Computed values

At the DFT (r2SCAN) level, Mn2Co4AlSi (#123) shows a theoretical density of 7.50 g/cm³, a formation energy ΔEcp relative to the most competing phases of -14 meV/atom, an E_coh of 4.64 eV/atom and a density of states at the Fermi level of 0.37 per eV per atom.
According to DFT (PBE), LaCu3Fe4O12 (Im-3) has a theoretical density of 6.27 g/cm³, a formation energy ΔEcp relative to the most competing phases of -4 meV/atom, an E_coh of 4.92 eV/atom and a density of states at the Fermi level of 0.45 per eV per atom.
According to PBE+D3(BJ), a sheet of InGaSeTe (R3m) (1 layer) has an energy of cleavage of 0.32 J m⁻².
At the r2SCAN+U level, CuMn2F6 (#14) (remark: the magnetic order is undecided) shows a total magnetic moment per atom of 1.00 μ_B/atom.
At the r2SCAN+rVV10 level, NaSnCl3 (#33) shows a total magnetic moment per atom of 0.00 μ_B/atom.
According to r2SCAN, of the electrons alone, at long wavelengths, CaCO3 (#4) has a refractive index (RI) of 1.638 and a birefringence δ of 0.179. Experiment gives CaCO3 (calcite) a refractive index of 1.658 (at 589 nm, one index of a birefringent crystal). Experiment gives CaCO3 (calcite, R-3c) a size of the birefringence of 0.172 (at 589 nm).
According to r2SCAN+rVV10, TaNbSe6 (P21/m) has a formation energy ΔEcp relative to the most competing phases of 22 meV/atom, an E_coh of 4.67 eV/atom and a density of states at the Fermi level of 0.23 per eV per atom.
At the DFT (PBEsol) level, TaMoC2 (#164) (cell parameters taken from TaNbC2) shows a DOS within ~0.2 eV of EF of 0.603 states/eV per atom and a mean magnitude of the group velocity on the Fermi surface of 3.447 10⁵ m/s.
At the DFT (PBEsol) level, rutile HfO2 (uniaxially strained by +2.4% along [100]) (remark: doubtful) shows an εs of 26.6. As measured, HfO2 (phase not stated) has a static permittivity of 25 (gate dielectric).
According to DFT (PBEsol), LaAl (Cmcm) has a volume per atom of 28.2 Å3/atom.
According to DFT (r2SCAN), Na2AuH3 (R-3m) has a theoretical density of 4.83 g/cm³ and an E_coh of 2.35 eV/atom.
At the DFT (r2SCAN) level, Si: silicon with 1 Au, 2 C and 2 H added, and 2 Si removed, structure 4f9863 shows a ΔE vs. initial structure of -4.16 eV.
According to DFT (LDA), Ta2WCN2 (#156) has a DOS within ~0.2 eV of EF of 0.123 states/eV per atom.
According to DFT (PBE), YRe4B4 (#86) has a formation energy ΔEcp relative to the most competing phases of 46 meV/atom.
According to PBE+D3(BJ), NaBiAsBr (R3m) has a volume per atom of 27.7 Å3/atom.
At the hybrid DFT (HSE06) level, Na2CdSnTe4 (I-42m) shows a calculated Eg^dir of 1.21 eV.
At the PBEsol with the coupling to phonons level, Zr2AuIn (I4/mmm) shows a γ of 14.17 mJ/(mol K²).
At the DFT (r2SCAN) level, the (110) surface of SmPtSi (I41md) shows an E_vac − EF of 3.83 eV.
At the hybrid DFT (HSE06) level, ThZnSbP (#156) shows a calculated Eg^dir of 1.80 eV, a theoretical density of 6.75 g/cm³ and a formation energy ΔEcp relative to the most competing phases of 174 meV/atom.
At the DFT (r2SCAN) level, AgMoO2(AsO4) (#19) shows a theoretical density of 5.05 g/cm³, a formation energy ΔEcp relative to the most competing phases of 0 meV/atom and an E_coh of 4.62 eV/atom.
At the DFT (PBEsol) level, rock-salt PbSe (Fm-3m) (-1.6% biaxial strain in the (001) plane) shows an energy relative to the unstrained structure of 7.302 meV/atom and an average in-plane stress (tensile positive) of -2.627 GPa.
According to DFT (r2SCAN), GaGeSiP (#160) has a calculated Kane energy parameter of the lowest vertical band-to-band transition of 0.03 eV.
At the r2SCAN+rVV10 level, Cs3Mo2Br9 (P63/mmc) shows a volume per atom of 32.8 Å3/atom. Experiment gives Cs3Mo2Br9 (P63/mmc) a volume of 33.06 Å³/atom (diffraction).
According to r2SCAN+rVV10, KLa2Ru2Cl2 (Amm2) has a total magnetic moment per atom of 0.00 μ_B/atom.
According to DFT (r2SCAN), CaO3(BrO3) (P21/m) has a theoretical density of 2.66 g/cm³, a formation energy ΔEcp relative to the most competing phases of 178 meV/atom and an E_coh of 3.24 eV/atom.
At the PET-MAD-S 1.6+D3(BJ) (machine-learned potential) level, rock-salt CaO (Fm-3m) (+1.6% uniaxial strain along [111]) shows an energy relative to the unstrained structure of 1.934 meV/atom and an applied uniaxial stress (σ > 0 for tension) of 2.933 GPa.
According to DFT (PBE), Mg4Cd2In2Te (#139) has a volume per atom of 23.9 Å3/atom.
At the DFT (r2SCAN) level, U9C3P2S4 (#164) shows a theoretical density of 10.89 g/cm³, an E_coh of 6.19 eV/atom and a density of states at the Fermi level of 0.97 per eV per atom.
According to DFT (r2SCAN), HfWC (P3m1) (remark: doubtful) has a ρab (phonon-limited, 300 K) of 89.58 uOhm cm, a 300 K lattice-scattering resistivity along c of 89.35 uOhm cm, a total EPC strength λ of 0.203 and a mean free path of electrons at 300 K of 6.838 nm.
At the DFT (PBE) level, Ga2Pb (#227) (remark: without LO-TO splitting) shows a highest Γ-point phonon frequency of 177 cm-1.
At the MACE-MPA-0 (machine-learned potential) level, AlB2-type YB2 (#191) shows a volume per atom of 11.9 Å3/atom. In the lab, YB2 (P6/mmm) shows a volume of 11.98 Å³/atom (diffraction).
According to DFT (r2SCAN), RbHgGeF7 (Cmcm) has an electronic dielectric constant of 2.11, a frequency of the lowest Γ-point optical mode of -15 cm-1 and a highest Γ-point phonon frequency including LO–TO splitting of 712 cm-1.